DFT results

compound & symmetry & system & theory & remark & result \\
\hline
Pd$_{9}$Sn$_{2}$Te & P4/mmm, tetragonal & - & r2SCAN & - & bare Drude plasma energy 3.25 eV; smallest eigenvalue of the unscreened plasma frequency tensor 2.30 eV; lowest plasmon energy ħω_pl 20.98 eV; negative of the ratio of the real to the imaginary part of the permittivity at 633 nm 0.21; absorptance averaged over the solar spectrum in the opaque limit 37 %; light transmittance τ$_{v}$ of a 10 nm layer 17 % \\
Mo$_{2}$Si$_{5}$C$_{7}$ & R3m, rhombohedral & - & HISS & - & D(E) averaged from about 0.4 eV below to about 0.4 eV above E$_{F}$ 0.199 states/eV per atom \\
Hf$_{2}$TiS$_{6}$ & C2/m, monoclinic & Nb substitutional on Hf & r2SCAN+rVV10 with HSE06 band edges & - & number of unpaired electrons (q = +1) 0.00; number of unpaired electrons (q = 0) 1 \\
La$_{3}$CuAg & Cmcm, orthorhombic & - & r2SCAN & - & bulk modulus B 41.3 GPa \\
Na3Sn2ClF6 & R-3c & electrons & HSE06+SOC & - & thermoelectric power at 600 K and a carrier density of 1e+18 cm⁻³ -651 μV/K; thermoelectric power at 600 K and a carrier density of 1e+19 cm⁻³ -453 μV/K; thermoelectric power at 600 K and a carrier density of 1e+20 cm⁻³ -255 μV/K; thermoelectric power at 600 K and a carrier density of 1e+21 cm⁻³ -82 μV/K \\
LaCrTaO6 & P-31c & - & r2SCAN+U & - & mean Cr spin moment together with the spin it induces in its surroundings 2 μ_B \\
SrNi2(AsO4)2·2H2O & C2/m & - & r2SCAN+U & - & average partial charge on strontium by Bader partitioning 1.70 e; average partial charge on nickel by Bader partitioning 1.40 e; average partial charge on hydrogen by Bader partitioning 0.64 e; average partial charge on arsenic by Bader partitioning 2.82 e; average partial charge on oxygen by Bader partitioning -1.27 e \\
PbZn$_{4}$SiTeO$_{10}$ & Pnma, orthorhombic & - & r2SCAN shifted to the HSE06 gap & - & refractive index at 589 nm for light polarized along a 1.97; RI at 589 nm (along b) 1.96; refractive index n in the crystallographic c direction at λ = 589 nm 1.96 \\
monoclinic HfO$_{2}$ & P2$_{1}$/c, monoclinic & S substitutional on O neighboring an In substitutional on Hf & HSE06 & In_Hf–S_O(+7) may not be converged; In_Hf–S_O(+5) can rearrange into a lower defect; In_Hf–S_O(+5) may not be converged; a level of In_Hf–S_O may be missing & (7+/5+) defect level above the top of the valence band 0.40 eV; (7+/5+) defect level below the bottom of the conduction band 5.29 eV \\
KAgCO$_{3}$ & Ibca, orthorhombic & - & r2SCAN+rVV10 & - & magnetic moment per atom 0.00 μ_B/atom \\
Na$_{3}$Nd(BO$_{3}$)$_{2}$ & P2$_{1}$/c, monoclinic & - & r2SCAN & without LO-TO splitting & highest phonon wavenumber at q = 0 (without LO–TO splitting) 1346 1/cm \\
Ba2BiInS5 & Cmc21 & La on Ba's site, site 4a at 0 0.13 0.37, in the growth that favours it most & r2SCAN+rVV10 with HSE06 band edges & - & defect formation energy at the valence band maximum (q = +1) -1.18 eV; defect formation energy at the valence band maximum (q = 0) 1.08 eV; defect formation energy at the valence band maximum (q = -1) 3.50 eV \\
wurtzite ZnO & P63mc & N on O's site next to S on O's site & HSE06 & N_O–S_O(+4) may not be converged; N_O–S_O can rearrange into a lower defect; the host may rearrange around N_O(+3); the host may rearrange around S_O(+2) & binding energy of the complex for p-type limit, E$_{F}$ = E$_{v}$ (energy released on pairing) 0.74 eV \\
Pnnm OsP2(001) on P-3m1 Cs2PtC2(10-10) & - & - & r2SCAN+rVV10 with HSE06 band edges & - & valence band offset ΔE$_{v}$ (positive if lower in Cs$_{2}$PtC$_{2}$) -0.94 eV; conduction band offset ΔE$_{c}$ (positive if lower in Cs$_{2}$PtC$_{2}$) -1.07 eV \\
RhGa contact to β-Ga$_{2}$O$_{3}$(001) & - & - & r2SCAN with HSE06 band edges & this method failed its lab check & electron barrier height 1.37 eV; hole barrier height 2.81 eV \\
Ba$_{3}$La$_{4}$O$_{9}$ & R3, rhombohedral & - & r2SCAN & - & highest polar LO phonon frequency 596 1/cm \\
PdPtCuSb & F$\bar{4}$3m, cubic & - & r2SCAN & - & ratio of absorption cross-section to particle volume for a small sphere suspended in water at wavelengths of 400 to 700 nm 19 μm²/μm³; ratio of absorption cross-section to particle volume for a small sphere suspended in water at wavelengths of 700 to 1350 nm 8.0 μm²/μm³ \\
Na$_{5}$AuAs$_{2}$ & R$\bar{3}$m, rhombohedral & - & HSE06 & - & calculated bandgap 0.92 eV \\
La3WO6Cl3 & P63/m & at 300 K & r2SCAN & - & median mean free path of heat carriers 26 nm; median phonon group velocity (heat-carrying modes) 2.6 km s⁻¹; median phonon scattering time for heat-carrying modes 10 ps \\
Pt2AuZn4 & Cmmm & - & r2SCAN & metallic, and in good metals electrons carry most of the heat & bulk-to-shear modulus ratio 3.51; longitudinal wave speed c$_{L}$ 3.97 km s⁻¹; v$_{t}$ 1.81 km s⁻¹; average sound velocity 2.04 km s⁻¹; Debye temperature 241 K; κ$_{ph}$,min 0.67 W/m·K \\
VMoO$_{5}$ & Cm, monoclinic & calculated at 300 K & r2SCAN+U & - & median mean free path of heat carriers 32 nm; median phonon group velocity (heat-carrying modes) 3.3 km s⁻¹; median phonon scattering time for heat-carrying modes 7.5 ps \\
Mg$_{2}$Ga$_{2}$S$_{5}$ & P$\bar{3}$m1, trigonal & - & a hybrid's calculation of manganese's light (HSE06 ΔSCF on r2SCAN+U's structure, scaled to measurement) & - & photon energy of Mn(II) emission 1.587 eV \\
V$_{2}$AlC MAX phase & - & -2% uniaxial deformation along [11$\bar{2}$0] & PBEsol & - & D(E) averaged from about 0.2 eV below to about 0.2 eV above E$_{F}$ 0.545 states/eV per atom; E$_{strain}$ 5.015 meV per atom; uniaxial tensile stress (negative in compression) -6.755 GPa \\
BaSrTiF6 & P21/c & - & r2SCAN+U & - & mass per unit volume 4.61 g/cc; E$_{compound}$ − E$_{competing}$ phases 54 meV per atom \\